Formula & Symmetry & measured & Method & Remark & Incompressibility [GPa] \\
\hline
Mg2GeO4 & I-42d & Mg2GeO4 (Pnma): bulk modulus 120 GPa (Brillouin spectroscopy) & DFT-PBEsol & doubtful & 65 \\